MgGa₂Ge₂O₈ [No. 14] | HSE06 hybrid DFT | calculated band gap: 4.95 eV
BeSiN2 [P-4m2] | r2SCAN, averaged at 300 K | mean hole mass: 1.12 mₑ
Al₃NP₂ [No. 156], -1.6% biaxial strain in the (11-20) plane | PBEsol+D3(BJ) | energy relative to the unstrained cell: 5.830 meV/atom | mean in-plane stress, positive in tension: -3.564 GPa
Pt₃Ga₇ intermetallic [No. 229] | r2SCAN+rVV10 | density: 10.59 g/cm³ | cohesive energy: 4.51 eV/atom | states at Fermi level: 0.23 per eV per atom
CuHFCl [No. 160], -1% biaxial strain in the (0001) plane | PBE+D3(BJ) (remark: doubtful) | hole mass (harmonic mean over directions): 0.881 m_e
BaSbO₃ [No. 15] | r2SCAN meta-GGA | calculated band gap: 1.36 eV; vs expt.: BaSbO3 (breathing-distorted cubic perovskite, Fm-3m): smallest direct gap 2.54 eV (powder, 300 K, diffuse reflectance spectroscopy)
boron subphosphide [No. 166], +1.2% biaxial strain in the (0001) plane | GGA-PBEsol | hole mass (harmonic mean over directions): 0.710 m_e | energy relative to the unstrained cell: 3.595 meV/atom | mean in-plane stress, positive in tension: 6.254 GPa
Na3NbO4 [P-43m] | HSE06 hybrid DFT | calculated band gap: 5.52 eV
lead bismuth telluride (PbBi₂Te₄) [No. 160] | r2SCAN+rVV10 | density: 7.75 g/cm³ | energy above competing phases: 30 meV/atom | cohesive energy: 2.91 eV/atom; vs expt.: PbBi2Te4 (trigonal, R-3m): density 7.92 g/cm³
barium ruthenium hydride (Ba₂RuH₆) [No. 225] | HSE06 hybrid DFT | calculated band gap: 3.21 eV
RbIBrCl [Pnma] | HSE06 hybrid DFT | calculated least direct gap: 3.20 eV | calculated band gap with spin-orbit coupling: 3.03 eV
B2 MgAu [No. 221] | GGA-PBEsol | density of states within about 0.4 eV of the Fermi level: 0.274 states/eV per atom
Ti₂AgZn intermetallic [No. 123] | optB86b-vdW | volume: 15.8 Å³/atom
In₂Ga₄SeS₅ [No. 8], nanosheet, 1 layer | SevenNet-l3i5+D3(BJ) (machine-learned potential) | cleavage energy: 0.27 J/m2
nickel rhenium fluoride (NiReF₆) [No. 201] | r2SCAN+U | volume: 13.5 Å³/atom
LiGdSn₂ intermetallic [No. 63] | r2SCAN meta-GGA | density: 7.07 g/cm³ | energy above competing phases: 73 meV/atom | cohesive energy: 3.56 eV/atom | states at Fermi level: 0.30 per eV per atom
sodium nickel fluoride (NaNiF₂) [No. 123], start: HSE06 | DFT (HSE06) | band gap of the HSE06 run from which G0W0 starts: 1.94 eV
Al₃PSb₂ [No. 119] | PW91 | volume: 27.2 Å³/atom
InScN2 [P-4m2] | PBE0 | calculated band gap: 3.00 eV
rubidium lutetium tantalum oxide (RbLu₂TaO₆) [No. 11] | r2SCAN+rVV10 | formation energy: -3.28 eV/atom
nickel indium antimonide (Ni₄In₇Sb) [No. 160], +1.2% biaxial strain in the (0001) plane | DFT-LDA | volume: 18.9 Å³/atom
K₂TeSe₃ [No. 62] | r2SCAN+rVV10 | calculated least direct gap: 1.24 eV
lithium cadmium zinc phosphide (Li₂CdZnP₂) [No. 160] | r2SCAN meta-GGA | formation energy: -0.60 eV/atom
FeF2 [Fddd] | r2SCAN+U | formation energy: -2.46 eV/atom; vs expt.: FeF2 (P42/mnm): formation enthalpy -744 kJ/mol, or -2.57 eV/atom
HfGeH [Cmcm] | r2SCAN meta-GGA | net magnetic moment: 0.00 μB/atom
chalcopyrite LiInTe2 [I-42d], (110) surface, 11.5 Å film | HSE06@PBE | calculated band gap: 2.36 eV; vs expt.: bulk LiInTe2 (tetragonal, I-42d): band gap 1.5 eV (direct)
cobalt nickel silicide (Co₃NiSi₂) [No. 11], double counting: fixed, kelvin: 600 | PBEsol+DMFT at 600 K with a fixed double counting, paramagnetic | paramagnet's gap by DMFT: 0.0 eV | mass enhancement by DMFT: 1.5 | electronic heat capacity coefficient γ by DMFT, per formula unit: 20.3 mJ/(mol K²) | paramagnet's largest lasting local moment along one axis by DMFT: 0.3 μB | largest instantaneous local moment along one axis by DMFT: 1.40 μB
Li9Al [C2/m] | GGA-PBE | density: 0.81 g/cm³ | cohesive energy: 1.83 eV/atom | states at Fermi level: 0.37 per eV per atom
⅔ NC + ⅓ CF3 on the Si face of 3C-SiC(111) at +3% strain | VASP (PBE) | grafting energy: 1.17 eV per site | ionisation potential: 8.87 eV | electron affinity: 7.70 eV
cesium indium bromide (Cs₂In₃Br₉) [No. 164] | HSE06 hybrid DFT | calculated band gap: 1.88 eV
B2 PtAl, no spin | r2SCAN meta-GGA | formation energy: -0.98 eV/atom; vs expt.: PtAl (P213): formation enthalpy -47.95 kcal/mol (298 K)
CsPd₃Pb₅ intermetallic [No. 191] | r2SCAN meta-GGA | density: 9.07 g/cm³ | energy above competing phases: 48 meV/atom | cohesive energy: 3.27 eV/atom | states at Fermi level: 0.85 per eV per atom